{"compound": "SrRhPb3", "space_group": "P-6m2", "method": "DFT (PBEsol)", "density [g/cm³]": 9.54, "states at Fermi level [per eV per atom]": 0.76}
{"compound": "BiSb3Se2Te4", "space_group": "Cm", "system": "nanosheet, thickness of 2 layers", "method": "PET-OMat-S+D3(BJ) (machine-learned potential)", "cleavage energy [J/m²]": 0.4}
{"compound": "BaGe2P2", "space_group": "P4_2mc", "method": "hybrid DFT (HSE06)", "theoretical band gap [eV]": 1.2}
{"compound": "RbAgHfF6", "space_group": "Cmcm", "method": "DFT (r2SCAN)", "volume [Å³ per atom]": 16}
{"compound": "rock-salt TlCl", "space_group": "Fm-3m", "lab value": "TlCl (Pm-3m): zone-centre TO phonon 63 cm⁻¹ (infrared reflectivity oscillator fit)", "method": "r2SCAN+rVV10, harmonic", "lowest optical phonon at Γ (negative if imaginary) by r2SCAN [cm⁻¹]": 85, "highest phonon at Γ without the LO shift by r2SCAN [cm⁻¹]": 85, "lowest phonon among the waves that double the cell (negative if imaginary) by r2SCAN [cm⁻¹]": -29, "most imaginary phonon (negative, or 0 if there is none) by r2SCAN [cm⁻¹]": -29, "top of the phonon spectrum by r2SCAN [cm⁻¹]": 167}
{"compound": "RbH", "space_group": "Pm-3m", "method": "hybrid DFT (HSE06)", "magnetic moment [μB per atom]": 0.0}
{"compound": "rock-salt MgO", "system": "-1.6% [001] uniaxial strain", "lab value": "unstrained MgO (rocksalt, Fm-3m): highest zone-centre phonon 396.5 cm⁻¹ (single crystal, 295 K, infrared reflectance)", "method": "DFT (PBEsol)", "remark": "without LO-TO splitting", "highest zone-center phonon [cm⁻¹]": 447}
{"compound": "Tl3TmU5O18", "space_group": "P-1", "system": "temperature: 300", "method": "DFT (r2SCAN)", "lattice thermal conductivity in its best direction at 300 K by the Boltzmann equation in r2SCAN [W/(m K)]": 3.48, "mean lattice thermal conductivity with one isotope of each element at 300 K by the Boltzmann equation in r2SCAN [W/(m K)]": 3.05, "share of the heat-carrying phonons' scattering that is by four-phonon collisions at 300 K by the Boltzmann equation in r2SCAN [%]": 10, "free path beyond which half of the heat is carried at 300 K by the Boltzmann equation in r2SCAN [nm]": 9.4}
{"compound": "LiCaIr", "space_group": "P6_3/mmc", "method": "DFT (r2SCAN)", "magnetic moment [μB per atom]": 0.0}
{"compound": "Ti2ZnB2", "space_group": "Pmmm", "method": "DFT (r2SCAN)", "largest atomic moment [μB]": 0.60, "magnetisation [T]": 0.00, "size of the spin polarisation at Fermi level [%]": 0.0, "lead of parallel spins over the best other order [meV per magnetic atom]": -3}
{"compound": "rock-salt BaSe", "space_group": "Fm-3m", "system": "-1% uniaxial strain along [111]", "lab value": "unstrained BaSe (Fm-3m): volume 35.94 Å³/atom (diffraction)", "method": "PET-OMat-S (machine-learned potential)", "volume [Å³ per atom]": 37}
{"compound": "Hf3Cr2Ga6", "space_group": "Pmmn", "method": "DFT (PBE)", "largest spin moment on one atom [μB]": 0.000}
{"compound": "TiRuGe", "space_group": "P4/nmm", "method": "revPBE", "volume [Å³ per atom]": 17}
{"compound": "NO3Br", "space_group": "P212121", "method": "r2SCAN+D4", "density [g/cm³]": 3.01, "energy above competing phases [meV/atom]": 38}
{"compound": "Tl3ScF6", "space_group": "R-3", "method": "r2SCAN, of the electrons alone, at long wavelengths", "refractive index": 1.772, "birefringence": 0.072}
{"compound": "Cs2Y2W3O13", "space_group": "Cmcm", "system": "no spin", "method": "DFT (r2SCAN)", "density [g/cm³]": 4.93, "cohesive energy [eV/atom]": 6.22}